Simulation summary

* BiCdBr (space group No. 8): r²SCAN shifted to the HSE06 gap + SOC refractive index n (λ → ∞) 3.29, optical dielectric constant 10.8, 589 nm refractive index 3.13, long-wavelength Δn 0.665, Δn at 589 nm 0.517, direct absorption edge (α = 1 μm⁻¹) 0.74 eV
* Rb3La2InS6 (space group C2/m): r²SCAN+rVV10 shifted to the HSE06 gap refractive index n (λ → ∞) 2.20, optical dielectric constant 4.82, 589 nm refractive index 2.32, long-wavelength Δn 0.118, Δn at 589 nm 0.168, Vd 11
* MgFeRhO₄ (space group No. 91): r²SCAN+U shifted to the HSE06 gap refractive index n (λ → ∞) 2.33, optical dielectric constant 5.45, 589 nm refractive index 2.51, long-wavelength Δn 0.001, Δn at 589 nm 0.012, direct absorption edge (α = 1 μm⁻¹) 2.77 eV
* Na₄Ni₃Sb₂O₁₀ (space group No. 12): r²SCAN+U shifted to the HSE06 gap refractive index n (λ → ∞) 1.84, optical dielectric constant 3.37, 589 nm refractive index 1.87, long-wavelength Δn 0.112, Δn at 589 nm 0.123, Vd 36
* (C₃H₆O)(Br₂) (space group No. 15): r²SCAN+rVV10 shifted to the HSE06 gap refractive index n (λ → ∞) 1.81, optical dielectric constant 3.27, 589 nm refractive index 1.89, long-wavelength Δn 0.441, Δn at 589 nm 0.556, Vd 12
* AgCNH₂S₂ (space group No. 122): r²SCAN shifted to the HSE06 gap refractive index n (λ → ∞) 2.24, optical dielectric constant 5.00, 589 nm refractive index 2.36, long-wavelength Δn 0.125, Δn at 589 nm 0.136, Vd 13
* Tc2Br3F3 (space group P2/c): r²SCAN+rVV10 shifted to the HSE06 gap refractive index n (λ → ∞) 2.25, optical dielectric constant 5.05, 589 nm refractive index 2.46, long-wavelength Δn 0.267, Δn at 589 nm 0.365, direct absorption edge (α = 1 μm⁻¹) 2.54 eV
* CuAlTeSe (space group No. 9): r²SCAN shifted to the HSE06 gap refractive index n (λ → ∞) 2.69, optical dielectric constant 7.25, 589 nm refractive index 2.98, long-wavelength Δn 0.009, Δn at 589 nm 0.021, direct absorption edge (α = 1 μm⁻¹) 2.34 eV
* AuAsS₄ (space group No. 2): r²SCAN+rVV10 shifted to the HSE06 gap refractive index n (λ → ∞) 2.51, optical dielectric constant 6.32, 589 nm refractive index 2.81, long-wavelength Δn 0.618, Δn at 589 nm 0.815, direct absorption edge (α = 1 μm⁻¹) 2.36 eV
* Mg₉Si₅ (space group No. 155): r²SCAN shifted to the HSE06 gap refractive index n (λ → ∞) 5.03, optical dielectric constant 25.3, 589 nm refractive index 5.91, long-wavelength Δn 0.146, Δn at 589 nm 0.749, direct absorption edge (α = 1 μm⁻¹) 0.60 eV
* C₁₅H₁₉ClN₂Pd (space group No. 2): r²SCAN+rVV10 shifted to the HSE06 gap refractive index n (λ → ∞) 1.79, optical dielectric constant 3.20, 589 nm refractive index 1.83, long-wavelength Δn 0.182, Δn at 589 nm 0.202, Vd 24
* spinel CoCr₂O₄ (space group No. 227): r²SCAN+U shifted to the HSE06 gap refractive index n (λ → ∞) 2.14, optical dielectric constant 4.57, 589 nm refractive index 2.20, Vd 23, direct absorption edge (α = 1 μm⁻¹) 3.91 eV, calculated absorption onset energy minus bandgap 0.03 eV
* Sr₃CaNb₂O₉ (space group No. 14): r²SCAN shifted to the HSE06 gap refractive index n (λ → ∞) 2.02, optical dielectric constant 4.08, 589 nm refractive index 2.07, long-wavelength Δn 0.034, Δn at 589 nm 0.038, Vd 30
* NbOsSb (space group No. 216): r²SCAN shifted to the HSE06 gap refractive index n (λ → ∞) 4.23, optical dielectric constant 17.9, 589 nm refractive index 6.01, direct absorption edge (α = 1 μm⁻¹) 2.25 eV, calculated absorption onset energy minus bandgap 1.32 eV, direct absorption edge (α = 10 μm⁻¹) 2.25 eV
* Rb₂Ba(SeO₃)₂ (space group No. 166): r²SCAN+rVV10 shifted to the HSE06 gap refractive index n (λ → ∞) 1.56, optical dielectric constant 2.45, 589 nm refractive index 1.58, long-wavelength Δn 0.100, Δn at 589 nm 0.109, Vd 38
* Cs₂LiInF₆ (space group No. 225): r²SCAN shifted to the HSE06 gap refractive index n (λ → ∞) 1.54, optical dielectric constant 2.36, 589 nm refractive index 1.54, Vd 84, direct absorption edge (α = 1 μm⁻¹) 7.73 eV, calculated absorption onset energy minus bandgap 0.03 eV
* CsAsS₂ (space group No. 15): r²SCAN+rVV10 shifted to the HSE06 gap refractive index n (λ → ∞) 2.27, optical dielectric constant 5.16, 589 nm refractive index 2.48, long-wavelength Δn 0.746, Δn at 589 nm 1.062, direct absorption edge (α = 1 μm⁻¹) 2.78 eV
* Cs₃Er₂YS₆ (space group No. 12): r²SCAN+rVV10 shifted to the HSE06 gap refractive index n (λ → ∞) 2.17, optical dielectric constant 4.72, 589 nm refractive index 2.27, long-wavelength Δn 0.049, Δn at 589 nm 0.061, Vd 16
* Bi2MnPdO6 (space group R3): r²SCAN+U shifted to the HSE06 gap refractive index n (λ → ∞) 3.29, optical dielectric constant 10.8, 589 nm refractive index 3.24, long-wavelength Δn 0.107, Δn at 589 nm 1.839, direct absorption edge (α = 1 μm⁻¹) 1.33 eV
* RaLa₂ZnO₅ (space group No. 140): r²SCAN shifted to the HSE06 gap refractive index n (λ → ∞) 2.04, optical dielectric constant 4.16, 589 nm refractive index 2.08, long-wavelength Δn 0.018, Δn at 589 nm 0.020, Vd 38
* Sr₂AuAs (space group No. 166): r²SCAN+rVV10 shifted to the HSE06 gap refractive index n (λ → ∞) 3.23, optical dielectric constant 10.4, 589 nm refractive index 3.82, long-wavelength Δn 0.548, Δn at 589 nm 0.162, direct absorption edge (α = 1 μm⁻¹) 0.96 eV
* Rb3Pm(BO3)2 (space group P-3m1): r²SCAN shifted to the HSE06 gap refractive index n (λ → ∞) 1.65, optical dielectric constant 2.72, 589 nm refractive index 1.67, long-wavelength Δn 0.042, Δn at 589 nm 0.045, Vd 53
* C₇H₆BNO₂ (space group No. 43): r²SCAN+rVV10 shifted to the HSE06 gap refractive index n (λ → ∞) 1.82, optical dielectric constant 3.32, 589 nm refractive index 1.88, long-wavelength Δn 0.337, Δn at 589 nm 0.400, Vd 18
* La2CdPtO6 (space group P21/c): r²SCAN shifted to the HSE06 gap refractive index n (λ → ∞) 2.25, optical dielectric constant 5.05, 589 nm refractive index 2.32, long-wavelength Δn 0.048, Δn at 589 nm 0.054, Vd 22
* C12H12CdI2N2 (space group C2/c): r²SCAN+rVV10 shifted to the HSE06 gap refractive index n (λ → ∞) 1.95, optical dielectric constant 3.79, 589 nm refractive index 2.05, long-wavelength Δn 0.017, Δn at 589 nm 0.081, Vd 9.3
* Fr₂PdS₂ (space group No. 71): r²SCAN+rVV10 shifted to the HSE06 gap refractive index n (λ → ∞) 2.36, optical dielectric constant 5.57, 589 nm refractive index 2.55, long-wavelength Δn 0.541, Δn at 589 nm 0.774, direct absorption edge (α = 1 μm⁻¹) 2.79 eV
* SrYAuTe3 (space group Cmcm): r²SCAN+rVV10 shifted to the HSE06 gap refractive index n (λ → ∞) 3.00, optical dielectric constant 9.03, 589 nm refractive index 3.50, long-wavelength Δn 0.041, Δn at 589 nm 0.099, direct absorption edge (α = 1 μm⁻¹) 1.76 eV
* SnSi₂O₆ (space group No. 15): r²SCAN shifted to the HSE06 gap refractive index n (λ → ∞) 1.66, optical dielectric constant 2.77, 589 nm refractive index 1.68, long-wavelength Δn 0.018, Δn at 589 nm 0.020, Vd 63
* Pb8O3(B2O5)(BO3)2 (space group Aea2): r²SCAN shifted to the HSE06 gap refractive index n (λ → ∞) 2.10, optical dielectric constant 4.41, 589 nm refractive index 2.18, long-wavelength Δn 0.039, Δn at 589 nm 0.045, Vd 19
* rhombohedral SbI₃ (space group No. 148): r²SCAN shifted to the HSE06 gap + SOC refractive index n (λ → ∞) 2.84, optical dielectric constant 8.05, 589 nm refractive index 3.56, long-wavelength Δn 0.107, Δn at 589 nm 0.374, direct absorption edge (α = 1 μm⁻¹) 2.27 eV; vs expt.: refractive index 2.78 (at 589 nm, 298 K), electronic permittivity 5.3 (in the basal plane), size of the birefringence 0.46 (single crystal, at 700 nm, 295 K, uniaxial negative)
* defect chalcopyrite CdIn₂Te₄ (space group No. 82): r²SCAN+rVV10 shifted to the HSE06 gap refractive index n (λ → ∞) 2.90, optical dielectric constant 8.40, 589 nm refractive index 3.43, long-wavelength Δn 0.019, Δn at 589 nm 0.022, direct absorption edge (α = 1 μm⁻¹) 1.72 eV
* Ca₂PtN₂ (space group No. 139): r²SCAN shifted to the HSE06 gap refractive index n (λ → ∞) 3.13, optical dielectric constant 9.82, 589 nm refractive index 5.18, long-wavelength Δn 0.988, Δn at 589 nm 3.573, direct absorption edge (α = 1 μm⁻¹) 1.36 eV